formula, method, frequency of the most intense IR-active phonon with the HSE06 hybrid functional [cm^-1], HSE06 IIR of the most intense line [km/mol per formula unit], volume-normalised total infrared band strength at the HSE06 level [km/mol per Å³], relative contribution of the most intense peak to the total infrared intensity at the HSE06 level [%], "frequency of the highest optical mode at Γ calculated with the HSE06 hybrid functional, neglecting LO–TO splitting [cm^-1]", experiment
cubic copper oxoselenite, HSE06, 741, 958, 36.67, 29, 855, "highest zone-centre phonon = 831 cm⁻¹ (cubic P2_13, single crystal, 20 K, IR reflectance)"